{"formula": "U₂CeRb₃Se₆", "sg": "No. 12", "xc": "r2SCAN+rVV10", "magnetisation [T]": 0.21}
{"formula": "ZnMgTe₂ (101)", "sg": "No. 122", "case": "terminated by half a plane of Te, with Mg beneath, from the bulk band edges", "xc": "r2SCAN+rVV10", "surface ionization energy [eV]": 5.93}
{"formula": "CuC₂NH₂Br", "sg": "No. 2", "xc": "r2SCAN+D4", "volume [Å³ per atom]": 13.4, "experiment": "volume 13.89 Å³/atom (120 K, diffraction)"}
{"formula": "TiN(100) with a PrMg(100) overlayer, coincidence cell 2", "xc": "r2SCAN+rVV10", "work of separation [J/m²]": 1.57, "shortest distance across [Å]": 2.56, "contact potential [eV]": -0.118}
{"formula": "V₄SnSe₈", "sg": "No. 216", "case": "119Sn Mössbauer resonance", "xc": "r2SCAN", "isomer shift against CaSnO3 or SnO2 (Sn) [mm/s]": 1.99}
{"formula": "Zn₂SnO₄(010) [spinel (110)] with an AlInAs₂(112) [zincblende (110)] overlayer", "xc": "r2SCAN+rVV10", "work of separation [J/m²]": 2.11, "shortest distance across [Å]": 1.78, "interface dipole [eV]": 0.53}
{"formula": "CoTa₃P₆O₂₄", "sg": "No. 1", "xc": "r2SCAN+U", "energy above hull [meV/atom]": 0.0, "density [g/cm³]": 4.09, "formation energy with spin-orbit coupling [eV/atom]": -2.649}
{"formula": "R-3m MgAl2Se4(0001) on I41/a SrWO4(101)", "xc": "r2SCAN+rVV10 with HSE06 band edges", "valence offset (film less substrate) [eV]": 1.38, "conduction offset (film less substrate) [eV]": -2.61}
{"formula": "La8GeSe3S4", "sg": "R-3m", "xc": "r2SCAN+rVV10", "unscreened plasma energy of free electrons [eV]": 3.26, "least unscreened plasma energy over polarisations [eV]": 3.02, "lowest plasmon [eV]": 11.75, "sunlight absorbed by an opaque piece [%]": 52, "daylight through a 10 nm film [%]": 64, "width of hyperbolic range [eV]": 0.00}
{"formula": "Ga₄CdZnO₈", "sg": "No. 12", "xc": "PBEsol", "volume [Å³ per atom]": 10.8}
{"formula": "CaY2ZrAs4", "sg": "P2/m", "xc": "r2SCAN", "permittivity at 633 nm (ε1)": 8.7, "permittivity at 633 nm (ε2)": 12}
{"formula": "TbRu2Ge2", "sg": "I4/mmm", "xc": "r2SCAN", "interband ε2 (0.5 eV)": 31, "interband ε2 (0.75 eV)": 34, "interband ε2 (1 eV)": 18, "interband ε2 (1.25 eV)": 13, "interband ε2 (1.5 eV)": 10, "interband ε2 (2 eV)": 16}
{"formula": "Ni₄Ag₃CaO₁₂", "sg": "No. 204", "xc": "r2SCAN+U", "shear modulus [GPa]": 90.6, "Young's modulus [GPa]": 233, "Poisson ratio": 0.28, "density [g/cm³]": 6.60, "hydrostatic bulk modulus [GPa]": 179, "universal anisotropy index": 0.00}
{"formula": "GaW₇Ta₂₄", "sg": "No. 225", "xc": "r2SCAN", "computed band gap [eV]": 0.00}
{"formula": "Li₆GeBr₈", "sg": "No. 225", "xc": "r2SCAN", "electron density of states mass [m_e]": 1.5, "effective density of conduction states at 300 K [per cm³]": 4.4e+19, "distance to the next conduction band [eV]": 0.78, "hole mass [m_e]": 1.8, "hole density of states mass [m_e]": 7.1, "effective density of valence states at 300 K [per cm³]": 4.7e+20}
{"formula": "Zr₅Ba₁₁Sb₆O₃₃", "sg": "No. 160", "xc": "an independent-particle absorption spectrum (r2SCAN, shifted to HSE06's gap)", "computed height of the onset of absorption above the band gap [eV]": 0.19, "birefringence at 589 nm": 0.046, "refractive index at 589 nm": 2.24}
{"formula": "Sn₂GeS₅Se", "sg": "No. 156", "xc": "r2SCAN+rVV10", "remark": "doubtful: the gap is so narrow that the bands may be inverted", "hole mass (harmonic mean over directions) [m_e]": 0.497}
{"formula": "Ti₂MnGeO₆", "sg": "No. 146", "xc": "r2SCAN+U", "computed least direct gap slope with log volume [eV]": -0.29, "log moment slope with log volume": 0.05, "hydrostatic bulk modulus [GPa]": 92.4}
{"formula": "FrAuPo", "sg": "Pmma", "xc": "r2SCAN+rVV10 shifted to the HSE06 gap", "refractive index at 589 nm (along a)": 3.82, "refractive index at 589 nm (along b)": 2.36, "refractive index at 589 nm (along c)": 3.57}
{"formula": "Zn₄CoMn₅", "sg": "No. 123", "xc": "HSE06", "energy of formation [eV per atom]": -0.12}
{"formula": "Yb₄OCl₆", "sg": "No. 186", "xc": "r2SCAN", "largest longitudinal e [C/m²]": 0.11, "largest longitudinal d [pC/N]": 2.1, "largest shear d [pC/N]": 3.0, "size of hydrostatic d [pC/N]": 0.3, "largest longitudinal g [mV m/N]": 24.9, "largest thickness coupling k2 [%]": 0.2}
{"formula": "cubic PrH₂", "xc": "rVV10", "volume [Å³ per atom]": 14.5, "experiment": "volume 13.99 Å³/atom (diffraction)"}
{"formula": "Mg₄KSb₃", "sg": "No. 166", "xc": "LDA", "remark": "without LO-TO splitting", "top optical phonon [cm⁻¹]": 308}
{"formula": "NaBaFeH6", "sg": "F-43m", "xc": "r2SCAN", "nearest neighbours (Fe–H) [Å]": 1.59, "nearest neighbours (Ba–H) [Å]": 2.72, "nearest neighbours (Na–H) [Å]": 2.72}